{"compound": "IrRu", "space_group": "P-6m2", "method": "DFT-PBEsol", "θD^el [K]": 442.3}
{"compound": "TlNaRb2Br6", "space_group": "Fm-3m", "method": "an optimally tuned hybrid (PBE-based)", "tuned short-range exact-exchange admixture [%]": 42.1, "mean-square spread of the Wannier orbital chosen for optimal tuning [Å²]": 1.77}
{"compound": "NbAlPb2O6", "space_group": "P4/mmm", "system": "neutral O vacancy (next to 2 Nb), 40-site supercell", "method": "DFT-PBEsol", "remark": "doubtful: the moment doesn't fit the electron count, so bands are partly filled on this k-mesh", "net μ_spin per cell [μB]": 0.665, "largest local spin magnetic moment μ_spin [μB]": 0.078}
{"compound": "potassium sodium hexafluorosilicate", "space_group": "P4_2/mmc", "method": "DFT-PBE", "crystal density [g/cm3]": 2.54, "energy above the convex hull of competing phases [meV atom⁻¹]": 25, "cohesive energy per atom [eV/atom]": 4.59}
{"compound": "KFeO2", "space_group": "I-42d", "method": "r²SCAN+U+rVV10", "maximum local magnetic moment [μB]": 3.68, "saturation magnetisation μ_0M_s [T]": 0.00, "FM stabilisation energy against the most favourable competing order [meV per magnetic atom]": -305, "measured": "KFeO2 (Pbca): ordered moment 3.91 μB (for Fe)"}
{"compound": "NbTiLuO6", "space_group": "Cm", "method": "DFT-HSE06", "calculated Eg [eV]": 5.14}
{"compound": "C15 Ir2Sr", "method": "DFT-r2SCAN", "incompressibility [GPa]": 160, "measured": "bulk modulus 148.7 GPa (cubic Laves phase C15 (MgCu2 type))"}
{"compound": "MgAg2GeS4", "space_group": "I-42m", "method": "DFT-r2SCAN", "crystal density [g/cm3]": 4.09, "energy above the convex hull of competing phases [meV atom⁻¹]": 23, "cohesive energy per atom [eV/atom]": 3.53}
{"compound": "SnIrLu", "space_group": "F-43m", "method": "DFT-r2SCAN", "crystal density [g/cm3]": 11.87, "energy above the convex hull of competing phases [meV atom⁻¹]": 120, "cohesive energy per atom [eV/atom]": 5.67, "density of states at the Fermi level [per eV per atom]": 1.14}
{"compound": "MoTiN", "space_group": "I4_1md", "method": "PET-OMat-S (machine-learned potential)", "incompressibility [GPa]": 205}
{"compound": "copper germanium selenide", "space_group": "P3", "method": "DFT-PBE", "crystal density [g/cm3]": 5.32, "energy above the convex hull of competing phases [meV atom⁻¹]": 74, "cohesive energy per atom [eV/atom]": 3.29, "density of states at the Fermi level [per eV per atom]": 0.55, "measured": "Cu2GeSe3 (tetragonal): density 5.57 g/cm³ (300 K)"}
{"compound": "AlP3O9", "space_group": "P43212", "system": "no spin", "method": "r²SCAN+rVV10", "E_form [eV/atom]": -2.55}
{"compound": "Na2SnSe3", "space_group": "C2/m", "method": "r²SCAN+rVV10", "crystal density [g/cm3]": 4.62, "cohesive energy per atom [eV/atom]": 3.26, "measured": "Na2SnSe3 (monoclinic): density 3.92 g/cm³ (experimental density)"}
{"compound": "Au3Ho", "space_group": "P6_3/mmc", "method": "DFT-PBE", "E_form [eV/atom]": -0.69}
{"compound": "ScGa6InN8", "space_group": "P-42m", "method": "GFN1-xTB (tight binding)", "lowest zone-center optical phonon frequency (negative if imaginary) [cm⁻¹]": 81.22}
{"compound": "1T-tantalum disulfide", "system": "freestanding sheet, number of layers: 1", "method": "PBE+D3(BJ)", "cleavage energy Ecl [J/m^2]": 0.59}